Task: estimate the r2SCAN+rVV10 result for K4Mn2SnAs4 (space group I-42m).
Answer: largest atomic moment 4.23 μB, magnetisation 0.00 T and lead of parallel spins over the best other order -75.8 meV per magnetic atom

Task: estimate the r2SCAN meta-GGA result for PaAu2Cd (space group Fm-3m) (remark: the magnetic order is undecided).
Answer: largest atomic moment 0.58 μB, magnetisation 0.00 T, size of the spin polarisation at Fermi level 0.0 % and lead of parallel spins over the best other order -2 meV per magnetic atom

Q: What does r2SCAN+U give for MnO (space group Cmcm)?
A: The largest atomic moment is 4.09 μB, the magnetisation is 0.00 T and the lead of parallel spins over the best other order is -90 meV per magnetic atom.
In experiments on MnO (Fm-3m), the ordered moment is 4.79 μB (for Mn).

Q: What does r2SCAN+U+rVV10 give for MnTiO3-I?
A: The largest atomic moment is 4.14 μB, the magnetisation is 0.00 T and the lead of parallel spins over the best other order is -29 meV per magnetic atom.
When MnTiO3 (R-3) is measured, the ordered moment is 4.55 μB (I, for Mn, neutron diffraction).

Q: What does r2SCAN meta-GGA give for EuBi2S4 (space group R-3m) (remark: the magnetic order is undecided)?
A: The largest atomic moment is 6.75 μB, the magnetisation is 0.43 T, the size of the spin polarisation at Fermi level is 82 % and the lead of parallel spins over the best other order is 0.0 meV per magnetic atom.

Task: estimate the r2SCAN+rVV10 result for Fe2ClF5 (space group Imm2).
Answer: largest atomic moment 3.92 μB, magnetisation 0.00 T and lead of parallel spins over the best other order -185 meV per magnetic atom

Task: estimate the r2SCAN+U+rVV10 result for Tl2MnCl5 (space group P4/mmm).
Answer: largest atomic moment 3.74 μB, magnetisation 0.00 T and lead of parallel spins over the best other order -58 meV per magnetic atom

Task: estimate the r2SCAN meta-GGA result for BaSrRh3Au (space group R3m).
Answer: largest atomic moment 0.39 μB, magnetisation 0.00 T, size of the spin polarisation at Fermi level 0.0 % and lead of parallel spins over the best other order -12 meV per magnetic atom

Q: What does r2SCAN+rVV10 give for RbMn4P3 (space group P4/mmm)?
A: The largest atomic moment is 3.71 μB, the magnetisation is 0.00 T and the lead of parallel spins over the best other order is -271.7 meV per magnetic atom.

Task: estimate the r2SCAN meta-GGA result for GdIrSnH2 (space group P63/mmc) (remark: the magnetic order is undecided).
Answer: largest atomic moment 7.00 μB, magnetisation 1.17 T, size of the spin polarisation at Fermi level 13 % and lead of parallel spins over the best other order 0.0 meV per magnetic atom

Task: estimate the r2SCAN meta-GGA result for NpPtGa (space group P2_13) (remark: the magnetic order is undecided).
Answer: largest atomic moment 3.78 μB, magnetisation 0.00 T, size of the spin polarisation at Fermi level 0.0 % and lead of parallel spins over the best other order -2 meV per magnetic atom

Task: estimate the r2SCAN+U result for Mo2P2O7 (space group C2/m).
Answer: largest atomic moment 2.27 μB, magnetisation 0.00 T and lead of parallel spins over the best other order -16 meV per magnetic atom

Task: estimate the r2SCAN meta-GGA result for Hf2Mn3Fe (space group P63/mmc).
Answer: largest atomic moment 2.94 μB, magnetisation 0.53 T, size of the spin polarisation at Fermi level 1 % and lead of parallel spins over the best other order -84 meV per magnetic atom

Task: estimate the DFT (PBE) result for MnV2O6 (space group I4/mmm).
Answer: largest atomic moment 3.60 μB, magnetisation 0.00 T and lead of parallel spins over the best other order -27 meV per magnetic atom

Task: estimate the DFT (PBE) result for GdFeO3-type YVO3.
Answer: largest atomic moment 1.47 μB, magnetisation 0.41 T, size of the spin polarisation at Fermi level 100 % and lead of parallel spins over the best other order 10 meV per magnetic atom
In experiments on it, the ordered moment is 1.6 μB (distorted perovskite, below 71 K, for V, neutron scattering).

Q: What does r2SCAN+rVV10 give for MnSb2O6 (space group P4_2/mnm)?
A: The largest atomic moment is 4.06 μB, the magnetisation is 0.00 T, the size of the spin polarisation at Fermi level is 0.0 % and the lead of parallel spins over the best other order is -8 meV per magnetic atom.
In the lab, MnSb2O6 (P321) shows an ordered moment of 4.6 μB (for Mn, at 2.6 K, by neutron diffraction, on a powder). In the lab, MnSb2O6 (trigonal chiral layered, P321) shows a saturation moment per atom of 0.5444 μB (powder, in a saturating field, 2.4 K, pulsed-field magnetisation).